DFT results

According to DFT-PBE, MgTlH₃ in #221 (+1% equibiaxial strain in (110)) has a low-frequency dielectric constant of 103.8.
At the DFT-PBE level, DyCo2Ge2 in I4/mmm (remark: 4f levels left out) shows a calculated Eg of 0.00 eV.
At the DFT (LDA) level, hexagonal close-packed La shows a calculated Eg of 0.00 eV. Measurements on La (fcc, Fm-3m) find a band gap of 0 eV (a metal, no gap).
According to DFT-r2SCAN, magnetoplumbite-type CaAl₁₂O₁₉ has a self-trapped hole level depth of 1.89 eV and a stabilisation energy of the self-trapped hole relative to the delocalised hole of 0.64 eV.
According to r²SCAN, a 4H-SiC sample with 10^18.4 aluminum impurity atoms per cubic centimeter, grown at an anion share of 1 and a temperature of 2150 °C (remark: in holes, at the solubility limit) has a doping limit in cm⁻³ (log10) of 20.61.
At the DFT-PBE level, VWC₂ in #194 shows a volume of 9.8 Å^3/atom.
At the DFT-r2SCAN level, Zr₃C₂ in #164 shows a largest site-resolved magnetic moment of 0.07 Bohr magnetons, a saturation magnetisation μ_0M_s of 0.00 T, an absolute spin polarisation at the Fermi level of 0.0 % and an energetic preference for ferromagnetism over the lowest-lying alternative ordering of -6 meV per magnetic atom.
According to r²SCAN+U, FeScO₃ in #221 has a largest site-resolved magnetic moment of 3.81 Bohr magnetons, a saturation magnetisation μ_0M_s of 0.00 T and an energetic preference for ferromagnetism over the lowest-lying alternative ordering of -308 meV per magnetic atom. In the lab, FeScO3 (R3c) shows an ordered moment of 3.71 μB (for Fe, 5 K, neutron powder diffraction).
At the r²SCAN+rVV10 level, Ti2VBr6 in Pnn2 (remark: the magnetic order is undecided) shows a largest site-resolved magnetic moment of 2.57 Bohr magnetons, a saturation magnetisation μ_0M_s of 0.15 T and an energetic preference for ferromagnetism over the lowest-lying alternative ordering of -46.6 meV per magnetic atom.
At the SevenNet-l3i5 (machine-learned potential) level, Pt in Fm-3m (-3% biaxial strain in the (001) plane) shows a volume of 15.5 Å^3/atom. In experiments on unstrained Pt (Fm-3m), the volume is 15.08 Å³/atom (diffraction).
At the DFT (LDA) level, wulfenite (PbMoO₄) shows a directional harmonic mean hole mass ⟨1/mh*⟩⁻¹ of 1.219 m₀.
According to r²SCAN+U, Mn₂F₅ in #2 has a ΔEf of -2.86 eV atom⁻¹.
According to isotropic Eliashberg theory in PBEsol, Sc₃Al₃Ge₂Si in #189 has a superconducting transition temperature from isotropic Eliashberg theory of 0.2 K.
At the LDA+U level, MnPS₃ in #12 (ε = +2.25% along [010], all other strain components zero) (remark: doubtful: the result may have an error that comes from the set-up or the analysis) shows a largest local spin magnetic moment μ_spin of 4.359 Bohr magnetons. Measurements on unstrained MnPS3 (monoclinic layered, antiferromagnetic, C2/m) find an ordered moment of 4.43 μB (for Mn, neutron powder diffraction).
According to Boltzmann equation in PBEsol, Li₂TiO₃ in #44 (temperature: 300) has a PBEsol-BTE ⟨κ_lat⟩ at 300 K of 9.35 W/(m·K), a lattice thermal conductivity along the least conductive direction at 300 K (BTE, PBEsol) of 5.62 W/(m·K), a ratio of κph in the most conductive direction to that in the least conductive (300 K, Boltzmann equation, PBEsol) of 2.34, an average fractional linewidth Γ/ω at T = 300 K from the phonon BTE with PBEsol force constants of 3.9 % and a fraction of lattice thermal conductivity due to wave-like tunneling at 300 K from the Boltzmann transport equation with PBEsol of 7 %. Experiment gives Li2TiO3 (C2/c) a thermal conductivity of 3 W/(m K) (polycrystal, 300 K, laser flash diffusivity and heat capacity).
At the r²SCAN+U level, ZnMn₂Cl₆ in #136 shows a ΔEf of -1.50 eV atom⁻¹.